Computed values

At the r²SCAN+rVV10 level, a randomly substituted solid solution of HgS0.5Te0.5 (space group P3221, No. 154) shows a volume of 28 Å³/atom.
According to PET-OMat-S (machine-learned potential), Mg4La2Zn3Hg (space group Amm2, No. 38) has a volume of 24 Å³/atom.
According to DFT-PBEsol, RaTiSeO6 (space group P312, No. 149) (at 6 GPa) has a volume of 14 Å³/atom.
At the r²SCAN+U level, σ-Ni2P2O7 (space group P21/c, No. 14) shows a volume of 10 Å³/atom. Measurements on it find a volume of 10.71 Å³/atom (diffraction).
At the DFT-PBEsol level, stannite-type Cu2ZnGeS4 shows a volume of 18 Å³/atom.
According to DFT-r2SCAN, Rb2B10O14(OH)4·H2O (space group P-1, No. 2) has a volume of 11 Å³/atom. Experiment gives it a volume of 10.92 Å³/atom (diffraction).
At the r²SCAN+rVV10 level, Tl5Pb3Br12 (space group P-62m, No. 189) shows a volume of 34 Å³/atom.
At the PET-MAD-S 1.6+D3(BJ) (machine-learned potential) level, MgPbSSe (space group P-6m2) shows a volume of 23 Å³/atom.
According to r²SCAN+rVV10, Rb4AgI5 (space group I4) has a volume of 44 Å³/atom.
At the r²SCANh level, Ca4Hf3O10 (space group Cmce) shows a volume of 15 Å³/atom.
At the DFT-r2SCAN level, ScGaO3 (space group Pmn21, No. 31) shows a volume of 11 Å³/atom.
According to r²SCAN+U, Ni2Ga2O5 (space group Pmma, No. 51) has a volume of 10 Å³/atom.